DFT results

With HSE06, we obtain for wurtz-kesterite Ag2ZnSiS4 (+0.5% uniaxial strain along [001]) a lattice parameter a of 6.443 Å, a unit cell dimension b of 6.587 Å, a c-axis lattice parameter of 10.25 Å, a ρ of 4.296 g/cc, an avg. NN distance rNN of 2.262 Å and a minimum first-shell coordination distance d_min of Si of 2.128 Å. Measurements on unstrained Ag2ZnSiS4 (monoclinic, Pc) find a density of 4.366 g/cm³ (calculated from X-ray cell).
Calculations on a (1 1 0) slab of ScIrCoSn [F-43m, No. 216] (4.4 Å film) with r2SCAN+rVV10 (remark: doubtful: it includes the strain energy of another functional's geometry) yield a surface energy of 1.76 J m-2.
With r2SCAN+rVV10, we obtain for La5YSe6 [C2/m, No. 12] a C_abs/V of a small sphere in water (400–700 nm) of 38 μm²/μm³ and a C_abs/V of a small sphere in water (700–1350 nm) of 16 μm²/μm³.
Calculations on LaPt2Ga2 [P4/nmm, No. 129] with r²SCAN yield a ρ of 11.38 g/cc, an avg. NN distance rNN of 2.678 Å, a lattice parameter a of 4.330 Å, a c-axis lattice parameter of 10.40 Å and an average distance from the Pt site to the atoms in its nearest-neighbour shell of 2.546 Å.
Calculations on RhPd8Cu2 [C2/m] with r²SCAN yield a spontaneous magnetization of 0.20 T and a spin polarization at EF of -11 %.
Calculations on Sr2Co(BO3)2 [C2/m, No. 12] with r2SCAN+U yield an average phonon frequency of the Sr atoms of 141 1/cm, an average phonon frequency of the Co atoms of 199 1/cm, an average phonon frequency of the B atoms of 895 1/cm and an average phonon frequency of the O atoms of 465 1/cm.
Calculations on C4H5N3O2 [P1, No. 1] with HSE06+D3 yield a volume per atom of 9.6 Å³/atom. Experiment gives C4H5N3O2 (P1) a volume of 9.69 Å³/atom (105 K, diffraction).
With r²SCAN, we obtain for La6Cu5Au [Immm, No. 71] a C_abs/V of a small sphere in water (400–700 nm) of 23 μm²/μm³ and a C_abs/V of a small sphere in water (700–1350 nm) of 7.9 μm²/μm³.
With r2SCAN+rVV10, we obtain for PuSnBr6 [C2/m, No. 12] a DOS effective mass m*_DOS (holes) of 3.5 m0, an effective valence band density of states (300 K) of 1.6e+20 cm^-3 and an energy offset ΔE to the next same-spin valence band of 0.06 eV.
With r2SCAN+U+rVV10, we obtain for SrMn3Br8 [R-3m] a calculated Eg (1L) of 3.84 eV and a calculated minimum spin-conserving direct band gap of the monolayer of 4.24 eV.
With r²SCAN, we obtain for a (10-13) slab of U2Ir3Zn [P63/mmc, No. 194] a surface energy of 1.81 J m-2.
Calculations on Ta3Se [P4/nmm] with r²SCAN yield a room-temperature resistivity of 38.4 μΩ·cm.
With r2SCAN+D3(BJ), we obtain for W2Ti2S7Se [P3m1, No. 156] (+3% biaxial strain in the (0001) plane) (remark: without LO-TO splitting) an ω_max(Γ) of 416 1/cm.
With r2SCAN with HSE06 band edges, we obtain for F on O's site in Zn3BeO4 [Pmn21] (site 2a at 0 0.12 0.61) a trap depth Ec − Et (1+/0) of 0.06 eV.
Calculations on the Si1−xGex (x = 0.25)/Si1−xGex (x = 0.40625) heterojunction on Si(001) with HSE06 + SOC yield a conduction-band edge of Si0.59375Ge0.40625 above that of Si0.75Ge0.25 of 0.060 eV, a valence-band edge of Si0.75Ge0.25 above that of Si0.59375Ge0.40625 of -0.164 eV, a calculated band gap Eg of Si0.75Ge0.25 of 0.935 eV and a calculated band gap Eg of Si0.59375Ge0.40625 of 0.831 eV.
Calculations on In3Ni2 [Immm, No. 71] with r²SCAN yield a lowest zone-center optical phonon frequency (negative if imaginary) of 21.24 1/cm.
With r2SCAN on a learned potential's paths, we obtain for O migration by the vacancy mechanism in Lu2Sn2O7 [Fd-3m] (charge: -2, path: the easiest) a diffusion energy barrier of 0.76 eV.
Calculations on Ga2GeO5 [Pnnm] with r²SCAN yield a dominant Raman mode frequency of 248 1/cm, an area fraction of the most intense Raman line in per cent of 17, a Raman efficiency of the strongest peak of 31 ×10⁻⁹ per cm per sr, a differential Raman cross section per unit volume summed over all lines of 190 ×10⁻⁹ per cm per sr and an average electronic permittivity εel of 3.28.
With r²SCAN, we obtain for TaCr2SiC4 [P3m1] (at 4.5 GPa) a volume per atom of 11.4 Å³/atom.
Calculations on Nb2Ru3Co [R-3m, No. 166] with PBEsol yield an electronic density of states near the Fermi level (within about 0.2 eV) of 1.215 states/eV per atom, a VRH shear modulus G of 107.5 GPa, a VRH Young's modulus of 285.5 GPa, an elastic stiffness constant C11 of 429.9 GPa, an elastic stiffness constant C12 of 233.3 GPa and an elastic stiffness constant C13 of 174.1 GPa.
Calculations on Li2Ti3O7 [P21/m, No. 11] with r²SCAN yield a mean Li Bader volume of 3.2 Å^3, a mean Ti Bader volume of 7.0 Å^3 and a mean O Bader volume of 14.7 Å^3.
Calculations on CoSc6Se5 [C2/m, No. 12] with r²SCAN yield a net magnetic moment μ of 0.00 μB/atom.
With r2SCAN+rVV10, we obtain for Rb2BaSnSe4 [I-42m, No. 121] a rubidium electric field gradient (Vzz) of -6.29 ×10²¹ V/m², a quadrupole asymmetry parameter for rubidium of 0.20, a Rb quadrupolar coupling constant CQ (absolute value) of 20.3 MHz, a highest Rb NQR frequency of 10.2 MHz, a barium electric field gradient (Vzz) of -14.0 ×10²¹ V/m² and a quadrupole asymmetry parameter for barium of 0.00.
With DD-r2SCANH, we obtain for Be2CuGaTe4 [I-42m, No. 121] a calculated minimum direct band gap of 2.377 eV.